Computed values

crystal  space group  case  method  remark  result  experiment
PbSiO3  Pnma  -  GGA-PBE  -  density 5.72 g/cm³; energy above competing phases 15 meV/atom; cohesive energy 5.52 eV/atom  PbSiO3 (phase not stated): density = 6.49 g/cm³ (given as specific gravity)
LiCuSb  P63mc  -  r²SCAN  -  formation energy -0.31 eV/atom  -
MgBe₂Cl₆  C2/m, no. 12  -  r2SCAN+rVV10  -  density 2.34 g/cm³; energy above competing phases 60 meV/atom; cohesive energy 3.76 eV/atom  -
Ba₃VO₃(BO₃)  P2₁/c, no. 14  -  r2SCAN+U  -  density 5.26 g/cm³; energy above competing phases 30 meV/atom  -
antiperovskite Sr₃NBi  -  -  GGA-PBEsol  -  bulk modulus 48 GPa  -
SrZnIn  P6̄m2, no. 187  -  r²SCAN  -  net magnetic moment 0.00 μB/atom  -
KMgH3  Pm-3m  -2.25% uniaxial strain along [111], other dimensions held  GGA-PBEsol  -  hole mass (harmonic mean over directions) 0.642 m_e; uniaxial stress, positive in tension -2.174 GPa  -
NbS3-I  P-1  -  r2SCAN+rVV10  -  formation energy -0.95 eV/atom  -
Li4Mg2AlSi  R-3m  -  HSE  -  net magnetic moment 0.00 μB/atom  -
ordered TbPd₂As₀.₅P₁.₅  P4mm, no. 99  -  r²SCAN  -  formation energy -0.99 eV/atom  -
HgCd₂Br₆  C2/m, no. 12  -  an independent-particle absorption spectrum (r2SCAN+rVV10, shifted to HSE06's gap)  -  birefringence at 589 nm 0.035; refractive index at 589 nm 2.14; theoretical height of the onset of absorption above the band gap 0.46 eV  -
TlInS₂  R3̄m, no. 166  -  r²SCAN  -  density 6.58 g/cm³; energy above competing phases -33 meV/atom; cohesive energy 3.30 eV/atom  -
K₂BaSnTe₄  I4̄2m, no. 121  -  HSE  -  theoretical least direct gap 1.56 eV  -
rock-salt RbBr  Fm3̄m, no. 225  -  r2SCAN+D4  -  volume 41.1 Å³/atom  volume = 40.65 Å³/atom (diffraction)
WMoCuAl₅  P4/mmm, no. 123  -  revPBE  doubtful: it includes the strain energy of another functional's geometry  formation energy -0.18 eV/atom  -
Pt₂CuGa  I4/mmm, no. 139  -  r²SCAN  -  formation energy -0.52 eV/atom  -
La₂Ga₂Br  P6₃/mmc, no. 194  -  r2SCAN+rVV10  -  volume 26.3 Å³/atom  -
spinel ZnIn₂S₄  -  -  HSE  -  theoretical band gap 2.44 eV  band gap = 2.4 eV (spinel, 80 K, photoluminescence and resonant Raman)
BaTaSe3  P63/mmc  -  HSEsol  -  formation energy -1.50 eV/atom  -
Nb₂Mn₃Ga  P6₃/mmc, no. 194  -  GGA-PBE  -  largest atomic moment 1.38 μB; magnetisation 0.00 T; size of the spin polarisation at Fermi level 0.0 %; lead of parallel spins over the best other order -10 meV per magnetic atom  -
tetragonal ZnF₂  -  P = 16 GPa  GGA-PBEsol  without LO-TO splitting  highest zone-center phonon frequency 609 cm-1  ZnF2 (rutile, P42/mnm) at ambient pressure: highest zone-centre phonon = 522 cm⁻¹ (B2g Raman)
SrNiTeO₆  P312, no. 149  -  r2SCAN+U  -  volume 13.2 Å³/atom  -
Na2Te  Fm-3m  +1.6% uniaxial strain along [110]  GW (G₀W₀@PBE)  -  theoretical smallest direct gap 3.458 eV  -
LiLu₂TaO₆  R3, no. 146  -  r2SCANh  -  theoretical band gap 6.06 eV  -
NaAg₃SeS  P6̄m2, no. 187  -  r²SCAN  -  volume 22.3 Å³/atom  -
Ca₂FeP₂  Ibam, no. 72  -  GGA-PBE  -  theoretical band gap 0.00 eV  -
ZrNbP  Pnma, no. 62  -  r²SCAN  -  density 6.97 g/cm³; energy above competing phases -107 meV/atom; cohesive energy 6.37 eV/atom; states at Fermi level 0.44 per eV per atom  -
PN₂H  R3, no. 146  -  r2SCAN+rVV10  -  volume 10.1 Å³/atom  -
BiTeI  P3m1  sheet, 1 layer  PET-MAD-S 1.6+D3(BJ) (machine-learned potential)  -  cleavage energy 0.27 J/m2  -
MgZrI₄  P3m1, no. 156  -  r²SCAN  -  density 5.05 g/cm³; energy above competing phases 50 meV/atom; cohesive energy 3.16 eV/atom  -
Na₃YCl₆  R3̄, no. 148  -  r2SCAN+rVV10  -  formation energy -2.36 eV/atom  -
Zr₂Pt  Pnma, no. 62  NM calculation  r²SCAN  -  formation energy -0.81 eV/atom  -